DFT results

According to DFT (PBEsol), ZnCu2SiSSe3 (#1) has a volume of 20.0 Å³ per atom.

At the r2SCAN+rVV10 level, Ca(SCN)2·4H2O (P3221) shows a volume of 11.7 Å³ per atom. Experiment gives it a volume of 12.19 Å³/atom (293 K, diffraction).

According to HSE06+D3(BJ), Tl2O2FI (#25) has a volume of 19.3 Å³ per atom.

At the r2SCAN meta-GGA level, RhCoHf2Sb2 (#122) shows a volume of 19.4 Å³ per atom.

According to DFT (PBE), defect chalcopyrite In2HgTe4 has a volume of 37.2 Å³ per atom. Experiment gives In2HgTe4 (I-4) a volume of 33.81 Å³/atom (diffraction).

According to r2SCAN+U, CrNaF4 (#14) has a volume of 12.4 Å³ per atom.

According to BEEF-vdW, Pt3Te2Se4 (#8) has a volume of 23.9 Å³ per atom.

At the SevenNet-l3i5+D3(BJ) (machine-learned potential) level, NaMgScI6 (P312) shows a volume of 35.7 Å³ per atom.

At the r2SCAN meta-GGA level, V3PdCu (I4mm) shows a volume of 13.4 Å³ per atom.

At the r2SCAN meta-GGA level, RuSr2Rb3O6 (#12) shows a volume of 17.1 Å³ per atom.

According to DFT (PBEsol), Cu11Co (#12) (+1.5% biaxial strain in the (010) plane) has a volume of 11.4 Å³ per atom.

At the PET-OMAD-S (machine-learned potential) level, TlBa2SbO6 (#148) shows a volume of 14.9 Å³ per atom.

According to r2SCAN meta-GGA, TiAgLaO4 (#129) has a volume of 13.3 Å³ per atom. Experimentally, it has a volume of 13.31 Å³/atom (diffraction).

At the HSE06 hybrid DFT level, D022 Pd3Ta (#139) (-1.5% biaxial strain in the (001) plane) shows a volume of 14.9 Å³ per atom. Experimentally, unstrained Pd3Ta (I4/mmm) has a volume of 15.01 Å³/atom (diffraction).

According to SevenNet-l3i5 (machine-learned potential), InNiAs (#129) has a volume of 18.2 Å³ per atom.

According to r2SCAN meta-GGA, Al3Tl2K2Si3O12Cl (#195) has a volume of 17.7 Å³ per atom.

At the PET-OMat-S (machine-learned potential) level, NiCo5Fe2 (#139) (-2% uniaxial strain along [001]) shows a volume of 11.0 Å³ per atom.

According to r2SCAN+rVV10, OsCs2O3 (#194) has a volume of 27.2 Å³ per atom.

According to r2SCAN+rVV10, Y3CaBa3Te8 (#166) has a volume of 36.8 Å³ per atom.

At the r2SCAN meta-GGA level, PdPt3Sb2 (C2/m) shows a volume of 18.2 Å³ per atom.

At the r2SCAN meta-GGA level, ordered SnSe0.5Te0.5 (#166) shows a volume of 29.7 Å³ per atom.

At the r2SCAN meta-GGA level, ZrNpBa2O6 (#12) shows a volume of 15.9 Å³ per atom.

According to r2SCAN meta-GGA, Cu3Mg (#221) has a volume of 12.9 Å³ per atom.

According to r2SCAN+U, TiNb3(PO4)6 (P1) has a volume of 14.3 Å³ per atom.